With r²SCAN+U, we obtain for Fe₃Pu(BO₃)₄ [#5] a density-of-states mass of conduction electrons of 33 m₀, an effective conduction band density of states (300 K) of 4.7e+21 cm⁻³, a gap to the next-higher conduction band in the same spin channel of 0.01 eV, a m*_DOS,h of 25 m₀, a valence band effective density of states Nv at 300 K of 3.2e+21 cm⁻³ and a valence-band separation Ev1 − Ev2 within the VBM spin channel of 0.20 eV.
Calculations on alpha-copper indium diselenide (110) with r²SCAN+rVV10 yield a surface ionisation energy of 5.13 eV. As measured, CuInSe2 (I-42d) has a surface ionisation energy of 5.65 eV (single crystal, (011) face, photoelectron spectroscopy).
With HSE06@PBE, we obtain for Na₄SrTe₂F₂ [#123] (P = 2 GPa) a computed E_gap of 0.98 eV.
Calculations on nickel pyrovanadate (010) [#12] (outermost layer Ni, subsurface 2 O, from the bulk band edges) with r²SCAN+U yield a surface electron affinity of 4.93 eV.
Calculations on Fe₅Co₂ [#12] (uniaxially strained by +3% along [010]) with DFT (r2SCAN) yield a computed E_gap of 0.00 eV.
With r²SCAN+rVV10 shifted to the HSE06 gap, we obtain for TlAuCl2F2 [C2/c] a long-wavelength refractive index of 2.00, an optical dielectric constant of 4.01, a refractive index at a wavelength of 589 nm of 2.11, a long-wavelength birefringence of 0.109, an optical birefringence at 589 nm of 0.148 and a photon energy at which the direct absorption coefficient reaches 1 μm⁻¹ of 2.60 eV.
With SOGGA, we obtain for aluminium sulfide [#9] a volume per atom of 20.9 Å3/atom.
With DFT (r2SCAN), we obtain for TiPdGe [#62] (-1.5% biaxial strain parallel to (100), zero out-of-plane strain) a mean distance to the closest neighbouring atom of 2.494 Å, a smallest first-neighbour distance of germanium of 2.425 Å and a longest Ge bond length in the first coordination shell of 2.772 Å.